Simulation summary

ZrPtSe₄ in P-3m1, no. 164 by LDA (VWN) -> DOS within ~0.2 eV of E_F 0.184 states/eV per atom
bcc metallic lithium, -4.5% equibiaxial strain in (001) by r2SCAN -> DOS within ~0.2 eV of E_F 0.450 states/eV per atom, Fermi velocity averaged over the Fermi surface 9.031 10⁵ m/s, Drude ħω_p (rms average over x, y and z) 6.921 eV, unscreened plasma energy in the basal plane 6.944 eV, free-carrier plasma energy in the c direction 6.876 eV, orientation-averaged ρλ product 9.674 10⁻¹⁶ Ω m² [experiment: unstrained Li (Im-3m): plasma energy 6.4 eV (Drude fit to optical data), plasma energy 6.4 eV (by fitting optical data)]